Q: What does LDA give for orthorhombic YAu (Cmcm)?
A: The atomic volume is 22.4 Å^3/atom.
Experiment gives YAu (Pm-3m) a volume of 22.54 Å³/atom (diffraction).

Q: What does r²SCAN give for tetragonal K4IO5 (I4)?
A: The separation of the two highest valence bands in the VBM spin channel is 0.75 eV.

Q: What does PBEsol give for monoclinic Ba3La3AsP2Se3 (Cm)?
A: The hole effective mass (harmonic mean over directions) is 0.516 m0, the G_VRH is 31.29 GPa, the E_VRH is 78.74 GPa, the Γ-point frequency of the computational cell's topmost phonon branch is 221.2 cm-1, the formation energy referenced to the R3m phases of BaLaPSe and BaLaAsSe is 0.642 meV/atom and the Hill-averaged Poisson ratio is 0.258.

Q: What does HSE06 give for orthorhombic MgCd2S3 (Cmc21)?
A: The valence-band N_v*K* at the HSE06 level is 1.3, the smallest eigenvalue of the HSE06 hole effective mass tensor is 1.50 m0, the maximum effective mass of holes over all directions with the HSE06 hybrid functional is 1.60 m0, the smallest HSE06 direct gap between the top two valence bands near the band edge is 0.01 eV, the assured N_v*K* for holes (HSE06) is 1.3 and the assured DOS mass m_d* for holes from HSE06 is 1.87 m0.